First-principles data

When ordered MnSe0.5Te0.5 in Pmmn (+2% biaxial strain parallel to (001)) is calculated with PET-OMat-S (machine-learned potential) (remark: not the ground state), the volume is 22.4 Å³ per atom.

We ran DFT-PBEsol on FeO4Rb2Tl in I-4 (remark: not the ground state) and found that its volume is 18.3 Å³ per atom.

When Mg5SSeTe3 in R3m (+2.4% uniaxial strain along [1-100]) is calculated with hybrid DFT (HSE06), the volume is 30.0 Å³ per atom.

When IrSn in Cmcm is calculated with PET-OMat-S (machine-learned potential), the volume is 19.9 Å³ per atom. In experiments on IrSn (P63/mmc), the volume is 19.05 Å³/atom (diffraction).

When CeFI2 in P6_3/mmc is calculated with r²SCAN+rVV10, the volume is 30.5 Å³ per atom.

When Sr3Tm2UP6 in C2/m is calculated with r²SCAN+rVV10, the volume is 24.7 Å³ per atom.

When RbLi2YCl6 in R-3 is calculated with r²SCAN+rVV10, the volume is 28.5 Å³ per atom.

We ran DFT (r2SCAN) on Al3MnRu2Ti3 in P-62m and found that its volume is 14.6 Å³ per atom.

When Ba2Y2Zn3Ag5 in P1 is calculated with DFT (r2SCAN), the volume is 24.6 Å³ per atom.

We ran DFT-PBEsol on ordered MgS0.6Se0.4 in Cm (-2.4% biaxial strain parallel to (001)) and found that its volume is 23.5 Å³ per atom.

We ran r²SCAN+rVV10 on Br2I2Ir in Immm and found that its volume is 32.7 Å³ per atom.

When Au2Sc3Sn2Zn2 in Cm is calculated with DFT-PBEsol, the volume is 19.1 Å³ per atom.

When Os2Si2Yb in I4/mmm is calculated with DFT (r2SCAN), the volume is 16.6 Å³ per atom.

We ran r²SCAN+rVV10 on GeMg18S13Se6 in P1 and found that its volume is 18.5 Å³ per atom.

We ran DFT (r2SCAN) on Ba4O12Ru3Sr in P6_3mc and found that its volume is 14.8 Å³ per atom.

We ran r²SCAN+rVV10 on AlBa2MnTe5 in Cmc2_1 and found that its volume is 34.1 Å³ per atom.

We ran DFT (r2SCAN) on normal spinel In2MgS4 and found that its volume is 22.5 Å³ per atom. Measurements on it find a volume of 21.80 Å³/atom (diffraction).

When Pd4Au3Bi in I4/mmm is calculated with DFT (r2SCAN), the volume is 17.2 Å³ per atom.

When Ca2CrO4 in I4/mmm is calculated with DFT-PBEsol, the volume is 11.4 Å³ per atom.

When GeLi2O3 in Cc is calculated with DFT-PBEsol, the volume is 10.6 Å³ per atom. In experiments on GeLi2O3 (Cmc21), the volume is 10.66 Å³/atom (diffraction).

We ran DFT (r2SCAN) on Eu3V2O3S4 in P63 and found that its volume is 18.6 Å³ per atom.

We ran DFT (r2SCAN) on Sc6Rh5Al7 in P63/mcm and found that its volume is 16.6 Å³ per atom.

We ran DFT (r2SCAN) on CuGaGeTe4 in I-4 and found that its volume is 29.6 Å³ per atom.

We ran r²SCAN+D3(BJ) on AlNZr3 in Cmcm (under uniaxial strain of -1.5% in the [001] direction) and found that its volume is 17.1 Å³ per atom.